[r2SCAN] ε-TiH2 in I4/mmm, at 7.5 GPa: electron-phonon resistivity at 300 K = 18.0 μΩ·cm; vs experiment: TiH2 (Fm-3m) at ambient pressure: resistivity 71 μΩ cm (polycrystal, 298 K, AC impedance at 10 Hz)
[r2SCAN] HfZr2CN2 in P3m1, No. 156: electron-phonon resistivity at 300 K = 16.0 μΩ·cm
[r2SCAN] rock-salt TiN in Fm-3m, at 1.5 GPa: electron-phonon resistivity at 300 K = 16.4 μΩ·cm; vs experiment: TiN (Fm-3m) at ambient pressure: resistivity 25 μΩ cm (bulk)
[r2SCAN] ZrTaC2 in P-6m2, No. 187: electron-phonon resistivity at 300 K = 60.3 μΩ·cm
[PBEsol] fcc Ca in Fm-3m: electron-phonon resistivity at 300 K = 9.7 μΩ·cm; vs experiment: resistivity 3.43 μΩ cm (fcc, 273 K)
[PBEsol] PdAgSn2 in P-3m1, No. 164: electron-phonon resistivity at 300 K = 11.6 μΩ·cm
[PBEsol] rock-salt LaSb (remark: doubtful): electron-phonon resistivity at 300 K = 37.5 μΩ·cm
[PBEsol] Ti2TaAl5 in P4/mmm: electron-phonon resistivity at 300 K = 20.8 μΩ·cm
[r2SCAN] Zr2CS MAX phase in P6_3/mmc, No. 194: electron-phonon resistivity at 300 K = 16.1 μΩ·cm; vs experiment: resistivity 176 μΩ cm (211 MAX phase, hexagonal, ceramic, 99.2% dense, 293.15 K, four-probe)
[PBEsol] ordered Hf0.25Zr0.75N in P4/mmm, No. 123: electron-phonon resistivity at 300 K = 11.9 μΩ·cm
[PBEsol] hcp Zn: electron-phonon resistivity at 300 K = 5.6 μΩ·cm; vs experiment: resistivity 6 μΩ cm (293 K)
[r2SCAN] RuSb in Pnma: electron-phonon resistivity at 300 K = 53.0 μΩ·cm
[r2SCAN] NaLi2PdAg2 in P4/mmm, No. 123: electron-phonon resistivity at 300 K = 5.2 μΩ·cm
[r2SCAN] rock-salt LaS in Fm-3m: electron-phonon resistivity at 300 K = 18.2 μΩ·cm; vs experiment: resistivity 30 μΩ cm (NaCl type)
[PBEsol] MoSi2-type Ti2Pd, +1.5% (001) biaxial strain: electron-phonon resistivity at 300 K = 15.8 μΩ·cm
[r2SCAN] AuAl2 in Fm-3m, No. 225, keeping the AuIn2 lattice: electron-phonon resistivity at 300 K = 17.8 μΩ·cm; vs experiment: unstrained AuAl2 (face-centred cubic, Fm-3m): resistivity 7.9 μΩ cm